First-principles data

When ZrPtSSe3 (No. 6) is calculated with rVV10, the bulk elastic modulus is 40 GPa.
We ran r2SCAN on AgCuS (No. 63) and found that its calculated band gap is 0.40 eV. In experiments on AgCuS (room-temperature orthorhombic (beta), Cmc21), the band gap is 1.25 eV (powder, 300 K, diffuse reflectance).
When Rb2Zn3Se4 (No. 72) is calculated with r2SCAN+rVV10, the average Bader charge of Rb is 0.81 e, the average Bader charge of Zn is 0.80 e and the average Bader charge of Se is -1.00 e.
When InMoO4 (C2/c) is calculated with r2SCAN+U, the rms vibrational amplitude of O in the a direction at 298 K is 0.085 Å, the √⟨u_b²⟩ of O at 298 K is 0.083 Å and the √⟨u_c²⟩ of O at 298 K is 0.082 Å.
When NaTbSnCl6 (P-31c) is calculated with r2SCAN+rVV10 (remark: 4f levels left out), the formation energy relative to the convex hull is 40 meV per atom, the density ρ is 3.43 g/cm^3 and the formation energy per atom including spin-orbit coupling is -2.050 eV/atom.
We ran r2SCAN on Li3CaVN3 (R-3) and found that its energy spacing of the two uppermost valence bands is 0.12 eV.
We ran HSE06 on Na2SO4·8H2O (No. 2) and found that its calculated Eg (direct) is 7.22 eV and its calculated E_gap with SO coupling is 7.22 eV.
When Cr4ZnC2As (No. 187) is calculated with r2SCAN + SOC, the m_orb(As) for M ∥ a is 0.001 μB.